First-principles data

Formula & Symmetry & Case & Method & Remark & V/N [A^3/atom] & expt. \\
\hline
AgCuAl₂Te₄ & I-42m & - & r2SCAN+rVV10 & - & 29 & - \\
Sr4Al5Ga & Amm2 & - & r2SCAN meta-GGA & - & 30 & - \\
BaRh2In2 & P4/nmm & - & r2SCAN meta-GGA & - & 24 & - \\
δ-TaNO & - & biaxially strained by -4.5% in the (001) plane & MS0 & - & 13 & unstrained TaNO (P21/c): volume 10.66 Å³/atom (diffraction) \\
Na₄GaCl₅ & C2/m & biaxially strained by -2% in the (001) plane & r2SCAN meta-GGA & - & 22 & - \\
Pd₂Fe₇ & P-31m & - & TM & doubtful: the cells may be in different spin or electronic states, so their differences needn't come from the stated change & 13 & - \\
KTlH₂F₄ & I422 & - & MS1 & - & 15 & - \\
La₂YHfAs₄ & P2/m & - & r2SCAN+rVV10 & - & 25 & - \\
MnRh2Al3 & P4/mmm & +1.5% biaxial strain in the (001) plane & SevenNet-0 (machine-learned potential) & - & 14 & - \\
ZrNiCuSi2 & I-4m2 & +1.2% uniaxial strain along [100] & r2SCAN meta-GGA & - & 14 & - \\
HfZrPt₄Ni₂ & I4/mmm & - & DFT (PBEsol) & - & 15 & - \\
Mg₃Co₃(AsO₄)₄ & P2₁/c & - & r2SCAN+U & - & 12 & - \\